DFT results

With GGA-PBEsol, we obtain for a (101)-oriented GeIr3 surface (I4/mcm, No. 140) (8.8 Å thick layer) an electron work function of 5.08 eV.
Calculations on C15H14N2OSe (P-1, No. 2) with r²SCAN+rVV10 yield an energy above hull (E_hull) of 208 meV per atom, an E_coh per atom of 5.00 eV atom⁻¹ and a ρ_calc of 1.65 g/cm3.
With r²SCAN+U+rVV10, we obtain for RbHgFe2Cl8 (C2/m) a net magnetization of 0.31 T.
Calculations on C4GdN8RbSi (I-4, No. 82) with PBEsol ΔSCF, scaled to measurement yield an est. first 4f-to-5d transition energy of Ce(III) in absorption of 3.34 eV.
With r²SCAN+rVV10, we obtain for C4H6AgN3O5 (Pnma, No. 62) a m*_h,∥c of 5.3 mₑ and an effective hole mass parallel to a of 7.2 mₑ.
Calculations on a (11-21)-oriented hexagonal ditantalum nitride surface (P-31m, No. 162) (top layer 3 Ta, then 2 N) with r²SCAN yield an electron work function of 4.24 eV.
With r²SCAN+rVV10, we obtain for P21/m TiS3(001) on Amm2 BaTiO3(010) a separation work of 0.33 J m⁻², a minimum interfacial distance of 2.83 angstrom and an interfacial dipole of -0.04 eV.
Calculations on Ga on As's site next to In on Ga's site in zinc-blende GaAs (F-43m) with HSE06 yield a (0/+) donor level above the valence band of 0.11 eV, a (0/+) donor level below the conduction band of 1.24 eV, a (-/0) acceptor level above the valence band of 0.50 eV, a (-/0) acceptor level below the conduction band of 0.85 eV, a (2-/-) double acceptor level above the valence band of 0.92 eV and a (2-/-) double acceptor level below the conduction band of 0.43 eV.
Calculations on a neutral vacancy on the bismuth sublattice (V_{Bi}) in Bi2Hf3MnSc3 (P-62m, No. 189) (supercell size: 27 atoms) with mBEEF yield a density of states within about 0.4 eV of the Fermi energy of 0.853 states/eV per atom, a degree of spin polarisation around E_F of 18.47 %, a total magnetization of the cell of 7.527 μ_B and a maximum site-projected spin moment of 2.386 μ_B.
Calculations on p-type carriers in monoclinic bismuth titanate with r²SCAN + spin-orbit coupling (remark: The holes are so heavy that they may hop rather than move in bands, which the calculation assumes) yield a maximum S²σ/τ at 300 K of 7.0 ×10¹⁰ W/(m K² s), a maximum S²σ/τ at 600 K of 8.7 ×10¹⁰ W/(m K² s) and a maximum S²σ/τ at 900 K of 10 ×10¹⁰ W/(m K² s).
With r²SCAN, we obtain for Cr4AlSi (P4/mmm) a density of electronic states at ε_F of 0.43 per eV per atom.
Calculations on TiSi2O6 (C2/c) with HSE06 yield a high-frequency dielectric constant ε_∞ of 3.20, an index of refraction (n) of 1.79, an optical anisotropy Δn of 0.070, a below-gap reflectance of 0.080 and an electronic contribution to the polarizability of 10.6 Å³ per formula unit.
With r²SCAN+rVV10 with HSE06 band edges, we obtain for MgBr2(0001) on top of BaZnO2(10-10) a ΔE_v (MgBr2 relative to BaZnO2) of -2.27 eV and a ΔE_c (MgBr2 relative to BaZnO2) of -0.794 eV.
Calculations on O8SiTiZr2 (Imm2, No. 44) with TM (remark: doubtful) yield a conduction-band effective mass of 1.55 mₑ.
Calculations on ordered Hf0.5Ti0.5S3 (Pm, No. 6) with r²SCAN yield a NLO coefficient d_powder of 20.0 pm/V, a maximum second-order NLO coefficient d for co-polarized fundamental and SH waves of 32.0 pm/V and a Miller coefficient of 0.055 pm/V.
With r²SCAN, we obtain for LiSmP4O12 (C2/c) an EFG tensor eigenvalue V_zz for Li of -0.146 ×10²¹ V/m², an asymmetry parameter η of the Li EFG tensor of 0.30, a magnitude of e²qQ/h at the Li site of 0.141 MHz and a frequency of the uppermost Li NQR line of 0.071 MHz.
With r²SCAN, we obtain for Ca3S2Se (P-3m1, No. 164) a root-mean-square displacement of Ca along one axis at 0 K of 0.051 angstrom, a root-mean-square displacement of Se along one axis at 0 K of 0.042 angstrom and a root-mean-square displacement of S along one axis at 0 K of 0.052 angstrom.
Calculations on Ag2As2Sr (I4/mmm, No. 139) with r²SCAN yield a L* of 70, a CIELAB a* (+ red, − green) of 1, a b* of -2 and a C*_ab of 2.
Calculations on Br6K2MgSn (P2_1/c, No. 14) with r²SCAN+rVV10 yield an energy above hull (E_hull) of 27 meV per atom, an E_coh per atom of 3.15 eV atom⁻¹, a ρ_calc of 3.74 g/cm3 and an E_form (SOC) of -1.542 eV atom⁻¹.
Calculations on Al3Ir2NiY3 (P-62m, No. 189) with r²SCAN yield a rigidity modulus of 36.5 GPa, a modulus of elasticity in tension of 99.4 GPa, a ν of 0.36, a ρ_calc of 7.85 g/cm3, a bulk modulus of 119 GPa and a universal anisotropy factor A_U of 1.1.
Calculations on Y6C2TeSe3 (C2/m) with r²SCAN yield a density of electronic states at ε_F of 0.36 per eV per atom.
With SevenNet-l3i5 (machine-learned potential), we obtain for ordered InSe0.5S0.5 (P2/m, No. 10) (periodic 1/1 multilayer) (remark: doubtful: it relaxed to a cell whose proportions differ from the given one's by over 8%) a Debye temperature (elastic) of 160.2 K.
Calculations on Mo vacancy in MoFe2P12 (Pbcn) (in the growth that favours it most) with r²SCAN with HSE06 band edges (remark: further charges may be stable) yield a defect formation enthalpy with the Fermi energy at midgap of 3.78 eV.
With PET-OMat-S+D3(BJ) (machine-learned potential), we obtain for InPS4 (I222) a cell volume per atom of 25.1 Å^3/atom. In the lab, InPS4 (I-4) shows a volume of 23.87 Å³/atom (diffraction).